First-principles data

rev-vdW-DF2 gives the magnesium aluminum telluride MgAl2Te4 (#166) a calculated bandgap of 0.63 eV.

HSE06 predicts that Na2UGeSe4 (#10) has a calculated bandgap of 1.81 eV.

r²SCAN predicts that the Mn-Zn-Ga compound Mn2ZnGa (#139) has a calculated bandgap of 0.00 eV.

HSE06 predicts that the lithium lead neptunium chloride Li2PbNpCl8 (#2) has a calculated bandgap of 2.93 eV.

HSE06 gives Li3Tl3VCl8 (R-3m) a calculated bandgap of 1.66 eV.

MS2 predicts that Ag2Nb(S2)(P2S6) (#62) has a calculated bandgap of 2.01 eV.

HSE06 gives the calcium silver tantalum oxide Ca2AgTaO6 (#11) a calculated bandgap of 1.67 eV.

HSE06 gives LiZr(CO3)(PO4) (#4) a calculated bandgap of 6.28 eV.

r²SCAN+rVV10 gives the aluminum hafnium sulfide Al2HfS5 (#2) a calculated bandgap of 1.52 eV.

r²SCAN predicts that BaNb2Xe5F22 (#69) has a calculated bandgap of 3.42 eV.

MS2 gives BeZnS2 (R3m) (+1.6% biaxial strain in the (0001) plane, other dimensions held) a calculated bandgap of 3.35 eV.

HSE06 predicts that Nb3V3C2N4 (#156) has a calculated bandgap of 0.00 eV.

HSE06 gives cubic LaTiO3 (Pm-3m) a calculated bandgap of 0.00 eV. When LaTiO3 (Pnma) is measured, the band gap is 0.2 eV (300 K, optical conductivity).

r²SCAN+rVV10 predicts that GeTa2O7 (C2) has a calculated bandgap of 3.63 eV.

r²SCAN+rVV10 gives the tantalum selenide TaSe (#166) a calculated bandgap of 0.00 eV.

HSE06 predicts that PbRhTeO6 (#163) has a calculated bandgap of 1.33 eV.

HSE06 predicts that hexagonal Dy(OH)3 (P63/m) (remark: 4f levels left out) has a calculated bandgap of 5.50 eV.

TPSS predicts that Cs2TeO2F4 (#139) has a calculated bandgap of 3.39 eV.

HSE06 predicts that Tl3I2Cl (#15) has a calculated bandgap of 2.71 eV.

HSE06 predicts that BaGe2P2 (#105) has a calculated bandgap of 1.24 eV.

HSE06 gives ZnIn2SeS3 (#10) a calculated bandgap of 2.39 eV.

r²SCAN gives KPS (P21/m) (remark: doubtful) a calculated bandgap of 0.55 eV.

HSE06 predicts that the bismuth cobalt oxide Bi2CoO5 (#15) has a calculated bandgap of 0.59 eV.

HSE12 gives the La-Pd-Au compound LaPd2Au4 (#139) a calculated bandgap of 0.00 eV.